| crystal | symmetry | system | method | remark | result | measured |
|---|---|---|---|---|---|---|
| monoclinic Nb$_2$Te$_3$ | C2/m | (40$\bar{1}$) face, top layer Te, then Nb, Te, Te and Nb | r²SCAN+rVV10 | - | WF 4.76 eV | - |
| corundum-type Ta$_2$Mg$_4$O$_9$ | P$\bar{3}$c1 | - | DFT (LDA) | - | highest phonon frequency as q → 0 including the nonanalytic term 819 cm^-1 | - |
| tetragonal MnAg$_2$GeTe$_4$ | I$\bar{4}$2m | - | r²SCAN+rVV10 | - | bulk modulus divided by modulus of rigidity 3.52; longitudinal sound velocity 3.32 km/s; transverse acoustic velocity 1.51 km/s; average sound speed v$_{avg}$ 1.70 km/s; Debye temperature 162 K; lower limit of lattice thermal conductivity 0.36 W m-1 K-1 | - |
| rhombohedral Sn$_2$CdSb$_2$ | R$\bar{3}$m | - | r²SCAN+rVV10 | - | volume 28.4 Å3/atom | - |
| monoclinic NiMgNa$_2$F$_6$ | P2$_1$/c | - | r²SCAN+U | - | n-type DOS effective mass 16 m0; effective density of states in the conduction band at room temperature 1.5e+21 per cm³; energy offset of the next same-spin conduction band 0.00 eV; effective hole mass 20 m0; density of states effective mass of holes 17 m0; 300 K effective density of valence-band states N$_V$ 1.7e+21 per cm³ | - |
| Ba1 F6 Fe1 In1 | P3m1, #156 | - | r²SCAN-L | - | maximum spin magnetic moment on a single atom 4.104 μ_B | - |
| Cu2SbTe | P-6m2 | - | DFT-PBEsol | - | bulk elastic modulus 93 GPa | - |
| YAlTe2 | Pm | at 600 K | r²SCAN+rVV10 | - | lattice heat conductivity 1.9 W m-1 K-1; isotope-pure lattice thermal conductivity (LTC) 1.9 W m-1 K-1; lattice thermal conductivity κ$_L$ for 100 nm grains 1.6 W m-1 K-1; thermal diffusivity due to phonons 1.2 mm²/s; isochoric heat capacity per unit volume 1.55 MJ/(m³ K); specific-heat-weighted anharmonic phonon linewidth in percent of frequency 4.2 | - |
| cubic SnAlNb$_6$ | Pm$\bar{3}$ | - | DFT-PBEsol | - | calculated band-gap energy 0.00 eV | - |
| trigonal GaIn$_2$Ca$_3$ | P$\bar{3}$m1 | - | DFT (r2SCAN) | - | number of electrons in occupied 4p states per Ga atom 2.7; mean energy of the filled gallium 4p states measured from the Fermi level -1.41 eV | - |
| triclinic RePCl$_9$ | P$\bar{1}$ | - | r²SCAN+rVV10 shifted to the HSE06 gap | - | static refractive index n(0) 1.93; electronic dielectric constant 3.73; index of refraction n for 589 nm light 1.99; long-wavelength birefringence 0.047; Δn(589 nm) 0.060; constringence 16 | - |
| D019 InTi$_3$ | P6$_3$/mmc | 300 K | DFT (r2SCAN) | - | 100 × F$_{cubic}$/F$_{harmonic}$ at classical thermal displacements 13; four-phonon percentage of the total scattering rate of heat-carrying phonons 4; 100 × κ$_C$/(κ$_P$ + κ$_C$) 2 | - |
| Zn3BeO4 | Pmn21 | Al on Zn's site, site 4b at 0.25 0.33 0.5 | DD-RSH-CAM | - | (+1/0) defect level above the top of the valence band 5.02 eV; donor ionization energy (+1/0) 0.06 eV | - |
| β-copper aluminum oxide | - | - | DFT-PBEsol | doubtful | ε$_s$ 10.0 | CuAlO2 (R-3m): static permittivity 9.3 (single crystal, in the basal plane, infrared reflectance and fringe fit) |
| orthorhombic Pa$_3$C | Immm | (001) face | r²SCAN+rVV10 | - | WF 2.81 eV | - |
| wurtzite cadmium telluride | - | N$_{Te}$, at the allowed chemical potentials that minimize its formation energy | r²SCAN+rVV10 with HSE06 band edges | - | midgap formation energy 2.85 eV | - |
| trigonal Pt$_2$Sc$_3$ | P$\bar{3}$m1 | - | DFT (r2SCAN) | - | shear modulus 48.5 GPa; Young modulus 128 GPa; Poisson coefficient 0.32; density ρ 8.59 g/cm³; incompressibility K 117 GPa; universal anisotropic index 0.47 | - |
| trigonal CrTaC | P3m1 | - | DFT (r2SCAN) | doubtful: the cells may be in different spin or electronic states, so their differences needn't come from the stated change; without LO-TO splitting | highest-frequency Γ mode without LO–TO splitting 658 cm^-1 | - |
| monoclinic MoO$_2$(10$\bar{1}$) on a TiTe$_2$(0001) substrate | - | - | r²SCAN+rVV10 | - | interfacial work of separation 0.223 J/m²; d$_{min}$ (film–substrate) 3.05 Å; contact potential difference V$_{CPD}$ -0.251 eV | - |
| trigonal In$_9$AgNi$_5$ | P31m | +2% equibiaxial strain in (0001) | MACE-MPA-0 (machine-learned potential) | - | energy difference ΔE with respect to the unstrained lattice 7.098 meV atom⁻¹; mean in-plane normal stress in the tension-positive convention 2.887 GPa | - |
| tetragonal IrRhCo$_2$ | P4mm | - | DFT (r2SCAN) | - | calculated band-gap energy 0.00 eV | - |
| orthorhombic VCu$_3$SeS$_3$ | Cmc2$_1$ | - | Boltzmann equation in r²SCAN+rVV10 | - | wave-like tunneling fraction of the lattice thermal conductivity at room temperature from the Boltzmann transport equation with r2SCAN 0.84 %; r2SCAN Boltzmann-transport lattice thermal conductivity anisotropy (highest/lowest direction) at room temperature 1.08; lattice thermal conductivity along the least conductive direction at room temperature (BTE, r2SCAN) 8.82 W m-1 K-1; mean relative phonon linewidth at room temperature (BTE, r2SCAN) 1.23 %; Tr(κ$_L$)/3 at room temperature from DFT (r2SCAN) and the Boltzmann transport equation 9.20 W m-1 K-1; direction-averaged lattice thermal conductivity κ$_L$ for 50 nm grains at room temperature from dispersion-corrected r2SCAN 3 W m-1 K-1 | - |
| monoclinic TlBSe$_3$ | Cc | - | HSE06 with spin-orbit coupling where it matters, averaged at 300 K, over all directions | - | ⟨m$_h$*⟩ (HSE06) 1.06 m0 | - |
| monoclinic Sr$_4$GeSI$_2$ | P2/m | - | hybrid DFT (HSE06) | doubtful | hole effective mass (harmonic mean over directions) 0.421 m0 | - |
| orthorhombic AlZr$_3$C | Cmcm | - | DFT (r2SCAN) | - | bulk elastic modulus 134 GPa | - |
| inverse spinel Ga$_2$FeO$_4$ | Imma | - | hybrid DFT (HSE06) | - | calculated smallest direct band-gap energy E$_g$,dir 1.20 eV | - |
| Zn3S2Te | P3m1 | - | hybrid DFT (HSE06) | - | calculated widest DOS gap near the Fermi level E$_F$ 1.229 eV; calculated E$_{LUMO}$ − E$_{HOMO}$ 1.229 eV | - |
| cubic Au$_4$SrSb | F$\bar{4}$3m | - | PET-OMat-S (machine-learned potential) | - | lowest optical-branch frequency at the BZ center (negative for an imaginary mode) 24.72 cm^-1 | - |
| tetragonal CrZn$_7$Mg$_{24}$Te$_{32}$ | P$\bar{4}$2m | - | r²SCAN+rVV10 | - | calculated band-gap energy 0.45 eV | - |
| tetragonal RuCrCaP$_2$ | I$\bar{4}$m2 | - | DFT (r2SCAN) | - | V$_{zz}$(Ca) -1.76 ×10²¹ V/m²; asymmetry parameter η of the Ca EFG tensor 0.00; magnitude of C$_Q$(Ca) 1.74 MHz; Ca NQR frequency ν$_{NQR}$ (highest line) 0.373 MHz; V$_{zz}$(Cr) 1.82 ×10²¹ V/m²; asymmetry parameter η of the Cr EFG tensor 0.00 | - |
| orthorhombic TaHfSi | Pnma | - | DFT (r2SCAN) | - | net magnetization 0.00 μB/atom | - |
| triclinic C$_6$H$_{12}$MgO$_{14}$P$_2$ | P$\bar{1}$ | - | r²SCAN+rVV10 | - | m$_h$* (4° from b) 5.2 m0; hole effective mass at 4° from the a* axis 9.9 m0 | - |